At the rev-vdW-DF2 level, cubic Heusler GaMnNi2 shows a volume of 12.0 Å³ per atom.
According to r²SCAN+rVV10 with HSE06 band edges, tetragonal Pt2Si(100) on a tetragonal Zr3GeO8(103) substrate (remark: this method failed a lab check: a barrier's change between two metals on one substrate) has an electron barrier of 2.44 eV and a hole barrier of 3.28 eV.
At the r2SCAN level, the (010) surface of TaNi5 (Cmmm) (no spin) shows a surface energy of 2.29 J/m².
At the r2SCAN level, PdP2O7 (P2_1/c, no. 14) (absolute temperature 600 K) shows a median free path (heat carriers) of 32 nm, a median speed (heat carriers) of 3.5 km/s and a median lifetime (heat carriers) of 8.1 ps.
At the r2SCAN level, SnFe3 (Pmmn, no. 59) shows a net magnetic moment of 2.01 μB per atom. In the lab, SnFe3 (P63/mmc) shows a saturation moment per atom of 1.7 μB (single crystal, 2 K, SQUID magnetometry).
According to HISS, GaAgMg2Te4 (I-42m, no. 121) has a theoretical band gap of 2.57 eV.
At the r2SCAN level, BaSi7P10 (P1, no. 1) shows a strongest Raman line of 291 cm-1, a strongest Raman line percent of area of 18, a strongest Raman line efficiency of 3300 ×10⁻⁹ per cm per sr, a total Raman efficiency of 18000 ×10⁻⁹ per cm per sr and a mean electronic permittivity of 10.01.
At the r2SCAN level, AlGaCoS4 (P4_122, no. 91) shows a largest spin moment within a sphere of 2.42 μB and a best other order less best altermagnet of -10 meV per magnetic atom.
At the r2SCAN level, cubic V2HfO7 (Pa-3, no. 205) shows a bulk modulus of 79 GPa.
At the r2SCAN level, Sn3Hf5Ba (Cmcm, no. 63) shows a volume of 26.6 Å³ per atom.
At the r2SCAN level, V10Si6C (P-31m, no. 162) shows a mean Bader charge (V) of 0.93 e, a mean Bader charge (Si) of -1.25 e and a mean Bader charge (C) of -1.76 e.
According to r2SCAN, In3Cu2RhMg3 (P-62m, no. 189) has a colour CIELAB (L*) of 84, a colour CIELAB (a*) of 0.00, a colour CIELAB (b*) of -2 and a colour CIELAB (C*) of 2.